* cubic uranium beryllide (UBe13) (#226): DFT (r2SCAN) E_above_hull 0.0 meV/atom, cohesive energy per atom 4.04 eV per atom, DOS at the Fermi level 0.22 per eV per atom, unrenormalised electronic heat capacity coefficient 7.1 mJ/(mol K²), theoretical density 4.41 g cm⁻³, formation energy E_f calculated with spin–orbit coupling (SOC) -0.125 eV per atom; vs measured: Sommerfeld coefficient = 1100 mJ/(mol K²) (NaZn13 type), density = 4.4 g/cm³, formation enthalpy = -165 kJ/mol (at 298 K, by solution calorimetry)
* ZrSbS4 (C2/m): r²SCAN+rVV10 E_above_hull 90 meV/atom, cohesive energy per atom 4.49 eV per atom, DOS at the Fermi level 0.32 per eV per atom, unrenormalised electronic heat capacity coefficient 4.50 mJ/(mol K²), theoretical density 4.03 g cm⁻³, formation energy E_f calculated with spin–orbit coupling (SOC) -0.967 eV per atom
* Y7PdS5 (Cmcm): DFT (r2SCAN) E_above_hull 1 meV/atom, cohesive energy per atom 5.58 eV per atom, DOS at the Fermi level 0.44 per eV per atom, unrenormalised electronic heat capacity coefficient 13.7 mJ/(mol K²), theoretical density 5.02 g cm⁻³
* monoclinic PtNi₃Si₄ (#6): DFT (r2SCAN) E_above_hull 8 meV/atom, cohesive energy per atom 5.31 eV per atom, DOS at the Fermi level 0.26 per eV per atom, unrenormalised electronic heat capacity coefficient 4.96 mJ/(mol K²), theoretical density 7.89 g cm⁻³, formation energy E_f calculated with spin–orbit coupling (SOC) -0.520 eV per atom
* Sr2NiFeO6 (Fm-3m): r²SCAN+U E_above_hull 61 meV/atom, DOS at the Fermi level 0.35 per eV per atom, unrenormalised electronic heat capacity coefficient 8.3 mJ/(mol K²), theoretical density 5.72 g cm⁻³
* tetragonal InRh₄Sc₅ (#123): DFT (r2SCAN) E_above_hull 16 meV/atom, cohesive energy per atom 5.39 eV per atom, DOS at the Fermi level 0.41 per eV per atom, unrenormalised electronic heat capacity coefficient 9.7 mJ/(mol K²), theoretical density 7.04 g cm⁻³
* monoclinic Zn₂RhSr₆ (#14): DFT (r2SCAN) E_above_hull 71 meV/atom, cohesive energy per atom 2.27 eV per atom, DOS at the Fermi level 0.72 per eV per atom, unrenormalised electronic heat capacity coefficient 15.21 mJ/(mol K²), theoretical density 3.59 g cm⁻³
* tetragonal Ni₆CoTa (#123): DFT (r2SCAN) E_above_hull 48 meV/atom, cohesive energy per atom 5.20 eV per atom, DOS at the Fermi level 0.74 per eV per atom, unrenormalised electronic heat capacity coefficient 14.00 mJ/(mol K²), theoretical density 10.82 g cm⁻³, formation energy E_f calculated with spin–orbit coupling (SOC) -0.132 eV per atom
* tetragonal GaZnSc₂ (#123): DFT (r2SCAN) E_above_hull 14 meV/atom, cohesive energy per atom 3.64 eV per atom, DOS at the Fermi level 0.62 per eV per atom, unrenormalised electronic heat capacity coefficient 5.84 mJ/(mol K²), theoretical density 5.05 g cm⁻³
* monoclinic VSnF₂ (#12): r²SCAN+U+rVV10 E_above_hull 268 meV/atom, DOS at the Fermi level 0.17 per eV per atom, unrenormalised electronic heat capacity coefficient 1.56 mJ/(mol K²), theoretical density 4.59 g cm⁻³, formation energy E_f calculated with spin–orbit coupling (SOC) -1.979 eV per atom
* Ca8Cu2Zn (Cm): DFT (r2SCAN) E_above_hull 93 meV/atom, cohesive energy per atom 2.36 eV per atom, DOS at the Fermi level 0.74 per eV per atom, unrenormalised electronic heat capacity coefficient 19.2 mJ/(mol K²), theoretical density 2.40 g cm⁻³
* monoclinic Sc₆SiTe₃S₂ (#12): DFT (r2SCAN) E_above_hull 22 meV/atom, cohesive energy per atom 4.99 eV per atom, DOS at the Fermi level 0.47 per eV per atom, unrenormalised electronic heat capacity coefficient 13.2 mJ/(mol K²), theoretical density 4.70 g cm⁻³, formation energy E_f calculated with spin–orbit coupling (SOC) -1.518 eV per atom
* orthorhombic Ru₂MgGe (#63): DFT (r2SCAN) E_above_hull 111 meV/atom, cohesive energy per atom 4.71 eV per atom, DOS at the Fermi level 0.49 per eV per atom, unrenormalised electronic heat capacity coefficient 4.64 mJ/(mol K²), theoretical density 8.41 g cm⁻³
* tetragonal Zn₉Rh₂Ca (#141): DFT (r2SCAN) E_above_hull 22 meV/atom, cohesive energy per atom 2.52 eV per atom, DOS at the Fermi level 0.41 per eV per atom, unrenormalised electronic heat capacity coefficient 11.5 mJ/(mol K²), theoretical density 7.41 g cm⁻³
* orthorhombic Sn₃TeSe₂ (#71): r²SCAN+rVV10 E_above_hull 46 meV/atom, cohesive energy per atom 3.42 eV per atom, DOS at the Fermi level 0.02 per eV per atom, unrenormalised electronic heat capacity coefficient 0.30 mJ/(mol K²), theoretical density 6.24 g cm⁻³, formation energy E_f calculated with spin–orbit coupling (SOC) -0.356 eV per atom
* hexagonal Cd₃AmP₃ (#194): DFT (r2SCAN) E_above_hull 2 meV/atom, cohesive energy per atom 2.77 eV per atom, DOS at the Fermi level 0.36 per eV per atom, unrenormalised electronic heat capacity coefficient 5.95 mJ/(mol K²), theoretical density 6.81 g cm⁻³, formation energy E_f calculated with spin–orbit coupling (SOC) -0.553 eV per atom